Computed values

monoclinic Ag₂PdSn (P2₁/m), (010)-oriented surface, slab thickness = 7.0 Å | SevenNet-l3i5 (machine-learned potential) | surface energy: 0.64 J/m²
rhombohedral ordered TiNCl₀.₅Br₀.₅ (R3m), two-dimensional structure, layer count 2 | DFT-LDA | cleavage energy: 0.23 J/m²
monoclinic CuO (C2/c) | r2SCAN meta-GGA | largest atomic moment: 0.57 μB | magnetisation: 0.00 T | lead of parallel spins over the best other order: -75 meV per magnetic atom [experimental value: CuO (monoclinic tenorite, AF1 collinear AFM phase, C2/c): ordered moment = 0.68 μB (for Cu, neutron diffraction)]
tetragonal ordered Mg₀.₆Hg₀.₄ (P4/mbm), pH: 7 | a Pourbaix diagram (r2SCAN, with tabulated energies of ions and oxides) | driving force to decompose in water at pH 7 and 1.23 V: 4.11 eV per atom | share of its atoms other than O and H that dissolve or leave as gas at pH 7 and 1.23 V: 100 % | volume of the solids with oxygen that it turns into at pH 7 and 1.23 V, over its own: 0.0
Sn5Ge3 (P-43m) | r2SCAN meta-GGA | calculated band gap: 0.00 eV
hexagonal La₂O₃, ε_[0001] = -1.2%, uniaxial | DFT (PBEsol) | calculated band gap: 3.75 eV [experimental value: unstrained La2O3 (P-3m1): band gap = 6.0 eV]
VO (C2/m) | r2SCAN+U | density: 5.55 g/cm³ | energy above competing phases: 25 meV/atom [experimental value: VO (cubic, defect NaCl type, Fm-3m): density = 5.76 g/cm³]
CuAl4 (I4/m) | PBE+SOC | density of states within about 0.2 eV of the Fermi level: 0.356 states/eV per atom
Ca in 700 nm of Ga17In19N36, doped to 1e18 cm⁻³ | SRH generation in a device model with HSE06 levels and capture coefficients | log10 of the dark current: -18.4 A/cm²
HfMoCP (P3m1) | r2SCAN meta-GGA | density of states within about 0.2 eV of the Fermi level: 0.450 states/eV per atom | mean Fermi velocity: 3.177 10⁵ m/s
Hf2IBr6 (P-1) | vdW-DF-cx | energy of formation: -1.26 eV per atom
hexagonal FeMoP₂ (P6₃/mmc) | r2SCAN meta-GGA | largest atomic moment: 1.81 μB | magnetisation: 0.00 T | size of the spin polarisation at Fermi level: 0.0 % | lead of parallel spins over the best other order: -10 meV per magnetic atom
orthorhombic B₄N₄Ti₅W₃ (Pmm2) | r2SCAN meta-GGA | volume: 10.0 Å³ per atom
orthorhombic AlCa₃Sb₃ (Pnma) | r2SCAN+rVV10 | density: 4.03 g/cm³ | energy above competing phases: 27 meV/atom | cohesive energy: 3.67 eV/atom [experimental value: AlCa3Sb3 (orthorhombic, Pnma): density = 4.14 g/cm³ (calculated from X-ray cell)]
trigonal As₂CaZn₂ (P3̄m1), at the lattice parameters of CaZn₂P₂ | revTPSS | calculated smallest direct gap: 0.925 eV
CaY2PPo2 (P-3m1) | r2SCAN+rVV10 | volume: 28.7 Å³ per atom
AlCl3 (C2/m), sheet, 3 layers | DFT-LDA | cleavage energy: 0.21 J/m²
trigonal HfNiS₂ (P3m1) | HSE06 hybrid DFT | calculated band gap: 0.65 eV
tetragonal SiTeTi (I4/mmm) | r2SCAN+rVV10 | volume: 20.6 Å³ per atom
cubic GePtZr (F4̄3m), ε_[110] = -1%, uniaxial | DFT (PBEsol) | bulk modulus: 161 GPa
B3 BeSe | PBE0@PBE | calculated band gap: 4.11 eV [experimental value: band gap = 4.2 eV]
rocksalt NSc (Fm3̄m) | DFT (PBEsol) (remark: without LO-TO splitting) | top optical phonon: 305 cm⁻¹ [experimental value: NSc (Fm-3m): highest zone-centre phonon = 340.7 cm⁻¹ (film, spectroscopic ellipsometry)]
monoclinic Co₂F₇ (C2/c) | r2SCAN+U | density: 3.47 g/cm³ | energy above competing phases: 14 meV/atom
orthorhombic CuKS₂TeTh (Cmcm) | r2SCAN meta-GGA | energy of formation: -1.51 eV per atom
rhombohedral FLuO (R3̄m) | optB86b-vdW | density: 8.36 g/cm³ | energy above competing phases: 114 meV/atom
KAgBr3 (C2/m) | r2SCAN+rVV10 | net moment: 0.00 μB per atom
half-Heusler NiSbY, under an applied pressure of 3 GPa | DFT (PBEsol) | lattice constant a: 6.213 Å | density: 7.460 g/cm³ | mean distance to the nearest neighbour: 2.690 Å | shortest distance from Ni to its first shell of neighbours: 2.690 Å | longest distance from Ni to its first shell of neighbours: 2.690 Å | change in volume: -2.725 % [experimental value: NiSbY (F-43m) at ambient pressure: a = 6.312 Å (diffraction)]
MgGeP2 (P3m1) | r2SCAN meta-GGA (remark: doubtful: the result may have an error that comes from the set-up or the analysis) | mean distance from the P site to its first shell of neighbours: 2.461 Å
cubic CaF₃Mo (Pm3̄m) | r2SCAN meta-GGA (remark: the magnetic order is undecided) | net moment: 0.00 μB per atom
ZnSiN2 (R-3m), +3% uniaxial strain along [1-100] | DFT (PBEsol) | shear modulus (Hill average): 117.4 GPa | Young's modulus (Hill average): 301.3 GPa | energy relative to the unstrained cell: 9.938 meV/atom | uniaxial stress, positive in tension: 12.55 GPa | Poisson's ratio (Hill average): 0.283
Pb3Se2Te (P-3m1) | DFT (PBEsol) | calculated smallest direct gap: 0.343 eV
cubic Ca₂H₆Rh (Fm3̄m) | isotropic Eliashberg theory in r2SCAN | superconducting temperature by isotropic Eliashberg theory in r2SCAN: 0.0 K